Within r2SCAN+U, CrMo2O6 (Pnnm) is found to have a bulk elastic modulus of 237 GPa. Within PET-OMat-S (machine-learned potential), SbAlF6 (R-3) is found to have a bulk elastic modulus of 18 GPa. Within DFT-r2SCAN, LaZnSn2 (P4/nmm) is found to have a bulk elastic modulus of 59 GPa. PtAlSn (F-43m) was studied in PET-OMAD-S (machine-learned potential), where its bulk elastic modulus equals 118 GPa. Within DFT-r2SCAN, ScZrCoIr (F-43m) is found to have a bulk elastic modulus of 157 GPa. Zr3TiN4 (R-3m) was studied in DFT-r2SCAN, where its bulk elastic modulus equals 266 GPa. Within r2SCAN+U, Rb2Ni(SO4)2·6H2O (P21/c) is found to have a bulk elastic modulus of 28 GPa. Na2PdNiH6 (P-3m1) was studied in MACE-MPA-0 (machine-learned potential), where its bulk elastic modulus equals 41 GPa. Hf3P (I-4) was studied in DFT-PBEsol, where its bulk elastic modulus equals 146 GPa. Within DFT-r2SCAN, MgInSn2 (P4/mmm) is found to have a bulk elastic modulus of 46 GPa. Mg3SeS2 (P-3m1) was studied in r2SCAN+rVV10, where its bulk elastic modulus equals 77 GPa. BiGa2Se4 (P4/nnc) was studied in r2SCAN+rVV10, where its bulk elastic modulus equals 26 GPa. Within DFT-HSE06, YAuGa (P6_3/mmc) is found to have a bulk elastic modulus of 92 GPa. Within r2SCAN+rVV10, Cu2FeGeTe4 (I-42m) is found to have a bulk elastic modulus of 57 GPa. Within MACE-MPA-0 (machine-learned potential), Cd2YPO6 (R-3) is found to have a bulk elastic modulus of 156 GPa. Within DFT-r2SCAN, scheelite-type AgTcO4 (I4_1/a) is found to have a bulk elastic modulus of 50 GPa. Within DFT-r2SCAN, HoIrIn (P-62m) is found to have a bulk elastic modulus of 123 GPa. Within r2SCAN+U, MnTi2O5 (C2/c) is found to have a bulk elastic modulus of 175 GPa. Within DFT-r2SCAN, AlCr4Te4 (I4/m) is found to have a bulk elastic modulus of 42 GPa. Ta4V5 (P-3m1) was studied in DFT-HSE06 (remark: doubtful: it relaxed to a cell whose proportions differ from the given one's by over 8%), where its bulk elastic modulus equals 199 GPa. Within DFT-r2SCAN, Ba2NbO3N (Immm) is found to have a bulk elastic modulus of 120 GPa. Within DFT-r2SCAN, RbBa2I5 (P2_1/c) is found to have a bulk elastic modulus of 15 GPa. rock-salt MnN was studied in DFT-r2SCAN, where its bulk elastic modulus equals 204 GPa. As measured, MnN (I4/mmm) has a bulk modulus of 173 GPa (powder, X-ray diffraction in a diamond anvil cell). ScTi9N10 (P-1) was studied in DFT-r2SCAN, where its bulk elastic modulus equals 286 GPa. Within DFT-PBEsol, VRuGa (P6_3/mmc) is found to have a bulk elastic modulus of 221 GPa. Within DFT-r2SCAN, Nb4GaSi (P4/mcc) is found to have a bulk elastic modulus of 188 GPa. Within r2SCAN+rVV10, Y2SbSe (R-3m) is found to have a bulk elastic modulus of 74 GPa. Within r2SCAN+rVV10, Cs4AsF3 (Cmcm) is found to have a bulk elastic modulus of 23 GPa. Within MACE-MPA-0 (machine-learned potential), Ba2NiAg3Si2 (P3m1) is found to have a bulk elastic modulus of 50 GPa. Within DFT-r2SCAN, MgTiNi4 (F-43m) is found to have a bulk elastic modulus of 173 GPa. Pb2CdSnSe4 (R-3m) was studied in SevenNet-l3i5 (machine-learned potential), where its bulk elastic modulus equals 52 GPa. Within MACE-MPA-0+D3(BJ) (machine-learned potential), Ba4Zn2N2AsP (Pm) is found to have a bulk elastic modulus of 45 GPa.